First-principles data

Ru6Mn5Si [Immm] by r²SCAN => computed band gap 0.0 eV
Co2Ir3W, slab cut parallel to the (110) plane, ~8 Å thick, indexed on the ordered crystal's axes, outermost Co replaced by Cu by r²SCAN => computed band gap 0.0 eV
MgCu2 [P63/mmc], (10-10) surface, 8.5 Å film by r2SCAN+D3(BJ)-ATM => computed band gap 0.0 eV; vs measured: bulk MgCu2 (Fd-3m): band gap 0 eV (metallic, no gap)
cyclododecasulfur (S) by evGW0@r2SCAN => computed band gap 3.8 eV; vs measured: S (Fddd): band gap 2.5 eV
HfVRhAl [F-43m] by HSE => computed band gap 1.2 eV
CdHg4As2I4 [P21] by HSE => computed band gap 1.6 eV
VNaO3 [R3c] by DD-RSH-CAM => computed band gap 4.4 eV; vs measured: VNaO3 (C2/c): band gap 3.1 eV (powder, 295 K, diffuse reflectance)
Ga2Cd2O5 [R3m] by HSE => computed band gap 1.5 eV
TiNb3W3Al [R3], +0.75% uniaxial strain along [11-20] by HSE => computed band gap 0.0 eV
AlAsO4 [P-1] by DD-RSH-CAM with spin-orbit coupling => computed band gap 8.0 eV
Al3Pt4Zr2 [Cmce] by r²SCAN => computed band gap 0.0 eV
AlIn3N4 [R-3m] by HSE03 => computed band gap 1.8 eV
Ta6C5 [C2/m] by r²SCAN => computed band gap 0.0 eV
Ni3Cr [P63/mmc] by r²SCAN (remark: not the ground state) => computed band gap 0.0 eV
CdMgO2 [R-3m] by HSEsol => computed band gap 2.8 eV
Ti35VBeGe35 [P1] by r²SCAN => computed band gap 0.0 eV
PtS2 [R-3m], pressurized to 8 GPa by TASK => computed band gap 1.2 eV; vs measured: PtS2 (P-3m1) at ambient pressure: band gap 0.95 eV
AuCo3Si6 [R-3m] by r²SCAN => computed band gap 0.0 eV
SrOBr [C2/m], at 1.5 GPa by HISS => computed band gap 5.6 eV
Mo2Si2C [P63/mmc] by HSE => computed band gap 0.0 eV
BiLu2O2 [I4/mmm], pressurized to 4 GPa by r²SCAN => computed band gap 0.0 eV; vs measured: BiLu2O2 (ThCr2Si2 type, I4/mmm) at ambient pressure: band gap 0 eV (a metal, no gap)
C20H32CdN4O6S2 [P-1] by HSE => computed band gap 4.0 eV
Mo4CoNb [Cmm2], (001) in-plane biaxial strain of +0.8% by r²SCAN => computed band gap 0.0 eV
Al4As3Sb [R3m] by N12 => computed band gap 0.7 eV
NiBaF6 [R-3] by HSE => computed band gap 4.3 eV
Li3AgAt4 [I-42m] by HSE => computed band gap 3.3 eV
MgCoO5P [P-1] by HSE => computed band gap 3.0 eV
AlGaB2P4 [Pm], (100) in-plane biaxial strain of -1.6% by HSE => computed band gap 1.0 eV
Zn2CaAs2 [P-3m1] by HSE => computed band gap 1.3 eV
LaAg2LiCl6 [R3] by HSE => computed band gap 4.3 eV
CuLaSrSe2S [Cmcm] by HSE => computed band gap 2.0 eV
MoYN3 [P21/m], (110) facet, d_slab = 8.9 Å by HISS+SOC => computed band gap 2.9 eV